DFT results

B7O9F3 (P1, No. 1) | r2SCAN+rVV10 | volume: 11 Å³ per atom
Sn3Ir2Te3 (R-3) | r²SCAN | volume: 26 Å³ per atom
intermetallic IrCu (Pmmn, No. 59) | r²SCAN | volume: 13 Å³ per atom
HfSiC2 (P3m1, No. 156) | GGA-PBE | volume: 13 Å³ per atom
B11 ZrAg, [110] axis strained uniaxially by +3.6% | PET-MAD-S 1.6 (machine-learned potential) | volume: 20 Å³ per atom [experiment: unstrained ZrAg (P4/nmm): volume 19.85 Å³/atom (diffraction)]
CdPbS2 (cadmium lead sulfide) (P-4m2, No. 115) | r²SCAN | volume: 30 Å³ per atom
Cu3FePdO8 (copper iron palladium oxide) (R-3m, No. 166) | r²SCAN | volume: 11 Å³ per atom
Si3O6N2 (Fmm2, No. 42) | r²SCAN | volume: 16 Å³ per atom